{"formula": "rhombohedral SrLaAsSe", "sg": "R3m, no. 160", "case": "N at the Se position", "xc": "HSE06 hybrid DFT", "E(0/-) - E_VBM [eV]": 0.03, "E_CBM - E(0/-) [eV]": 1.33}
{"formula": "HgMg5S3Se3", "sg": "P3m1", "xc": "r2SCAN meta-GGA", "average volume per atom [Å³ per atom]": 25.0}
{"formula": "half-Heusler HfRhSb", "xc": "r2SCAN meta-GGA", "remark": "signs depend on the cell's orientation", "piezoelectric modulus e14 [C m⁻²]": -0.23}
{"formula": "Ca4GeSi4O14·5H2O", "sg": "P1", "xc": "r²SCAN+rVV10", "B_0 [GPa]": 89}
{"formula": "Hg2Be4S3Se3", "sg": "P3m1", "xc": "r2SCAN meta-GGA", "lattice parameter a [Å]": 3.755, "cell parameter along the c axis [Å]": 18.98, "crystallographic density D_x [g/cm^3]": 5.522, "mean nearest-neighbor separation [Å]": 2.199}
{"formula": "monoclinic C2H6Te2", "sg": "C2/c, no. 15", "xc": "r²SCAN with spin–orbit coupling", "valence-band spin-splitting energy [meV]": 0.00, "coefficient α of the SOC-induced valence-band spin splitting [eV Å]": 0.00, "spin splitting of the conduction band [meV]": 0.00, "conduction-band spin-splitting constant α [eV Å]": 0.00}
{"formula": "orthorhombic Ba8Bi3Sb2", "sg": "Cmmm, no. 65", "xc": "r²SCAN+rVV10", "plasma frequency ω_p [eV]": 1.04, "√⟨v_F²⟩ [×10⁵ m/s]": 2.97, "ρλ [×10⁻¹⁶ Ω m²]": 148, "minimum plasma frequency [eV]": 0.98, "largest principal value of ω_p [eV]": 1.11, "ρλ product along the best axis [×10⁻¹⁶ Ω m²]": 133}
{"formula": "MgAg2Sn", "sg": "P4/mmm", "xc": "r2SCAN meta-GGA", "D(E_F) [per eV per atom]": 0.32}
{"formula": "bcc gold", "xc": "r²SCAN+SOC", "electronic DOS in a window of about ±0.2 eV centered on the Fermi energy [states/eV per atom]": 0.281, "mean carrier speed at the Fermi energy [10⁵ m/s]": 14.06}
{"formula": "monoclinic Sc4Ag2In5", "sg": "P2/m, no. 10", "xc": "r2SCAN meta-GGA", "plasma frequency ω_p [eV]": 3.31, "√⟨v_F²⟩ [×10⁵ m/s]": 3.66, "ρλ [×10⁻¹⁶ Ω m²]": 18.0, "minimum plasma frequency [eV]": 2.43, "largest principal value of ω_p [eV]": 4.35, "ρλ product along the best axis [×10⁻¹⁶ Ω m²]": 11.9}
{"formula": "monoclinic Ga2AlTe3", "sg": "C2/m, no. 12", "xc": "r²SCAN+rVV10", "energy cost of exfoliation per unit area (ΔE_exf) [meV Å⁻²]": 14.0, "exfoliation energy [meV atom⁻¹]": 56, "IE (monolayer) [eV]": 5.26, "E_vac − E_CBM (monolayer) [eV]": 3.36}
{"formula": "orthorhombic LiTl2PuF6", "sg": "Pmmn, no. 59", "xc": "r²SCAN+U", "distance between the nearest lithium and fluorine atoms [Å]": 1.86, "distance between the nearest plutonium and fluorine atoms [Å]": 2.24, "distance between the nearest thallium and fluorine atoms [Å]": 2.61}
{"formula": "tetragonal MnAuZn2", "sg": "I4/mmm, no. 139", "xc": "r2SCAN meta-GGA", "average Bader charge of Mn [e]": 0.70, "average Bader charge of Au [e]": -1.10, "average Bader charge of Zn [e]": 0.20}
{"formula": "NiSeO4·H2O", "sg": "C2/c", "xc": "r²SCAN+U", "Pugh's ratio B/G": 2.03, "longitudinal sound velocity [km/s]": 5.05, "shear-wave speed c_s [km/s]": 2.76, "Debye velocity [km/s]": 3.07, "T_Debye [K]": 420, "theoretical minimum κ_L [W/m-K]": 1.2}
{"formula": "CdBe2S2Se", "sg": "Imm2", "xc": "r2SCAN meta-GGA", "frequency of the lowest Γ-point optical mode (negative values denote imaginary frequencies) [cm-1]": 86.16, "one-third of the trace of the high-frequency dielectric tensor": 5.573, "direction-averaged n(0)": 2.361}
{"formula": "2H-copper gallium oxide", "sg": "P63/mmc, no. 194", "xc": "DFT-LDA", "average volume per atom [Å³ per atom]": 10.8, "experiment": "CuGaO2 (R-3m): volume = 11.32 Å³/atom (diffraction)"}
{"formula": "monoclinic Mg8Pd2Au", "sg": "C2/m, no. 12", "xc": "r2SCAN meta-GGA", "elastic tensor component C11 [GPa]": 61.1, "elastic tensor component C12 [GPa]": 34.8, "elastic tensor component C13 [GPa]": 46.5, "elastic tensor component C22 [GPa]": 106, "elastic tensor component C23 [GPa]": 55.2, "elastic tensor component C33 [GPa]": 102}
{"formula": "tetragonal Sr3ZnS4", "sg": "P4/mmm, no. 123", "xc": "r2SCAN meta-GGA", "average electron effective mass [mₑ]": 0.29}
{"formula": "Y3InC2", "sg": "Cmcm", "xc": "r2SCAN meta-GGA", "magnetic moment [μB/atom]": 0.00}
{"formula": "wolframite-type gallium niobate", "case": "temperature: 300 K", "xc": "r2SCAN meta-GGA", "phonon thermal conductivity along the a axis [W/m-K]": 8.2, "κ_lat (b axis) [W/m-K]": 5.2, "lattice thermal conductivity along the c axis [W/m-K]": 9.3}
{"formula": "monoclinic aluminum tantalate", "sg": "C2/m, no. 12", "case": "holes", "xc": "HSE06 with spin–orbit coupling", "Seebeck coefficient α for a doping density of 1e+18/cm³ at 600 K [μV/K]": 796, "Seebeck coefficient α for a doping density of 1e+19/cm³ at 600 K [μV/K]": 597, "Seebeck coefficient α for a doping density of 1e+20/cm³ at 600 K [μV/K]": 400, "Seebeck coefficient α for a doping density of 1e+21/cm³ at 600 K [μV/K]": 210}
{"formula": "hexagonal ScNi2In", "sg": "P63/mmc, no. 194", "xc": "r2SCAN meta-GGA", "plasma frequency ω_p [eV]": 3.89, "√⟨v_F²⟩ [×10⁵ m/s]": 3.74, "ρλ [×10⁻¹⁶ Ω m²]": 12.9, "minimum plasma frequency [eV]": 3.38, "largest principal value of ω_p [eV]": 4.75, "ρλ product along the best axis [×10⁻¹⁶ Ω m²]": 9.17}
{"formula": "triclinic Cm2B4O9", "sg": "P-1, no. 2", "xc": "r2SCAN meta-GGA", "distance between the nearest boron and oxygen atoms [Å]": 1.36, "Cm–O nearest-neighbor distance [Å]": 2.33}
{"formula": "Ba2CrTaO6", "sg": "P63/mmc", "case": "at 600 K", "xc": "r²SCAN+U", "phonon thermal conductivity along the a axis [W/m-K]": 3.1, "κ_lat (b axis) [W/m-K]": 3.1, "lattice thermal conductivity along the c axis [W/m-K]": 3.0}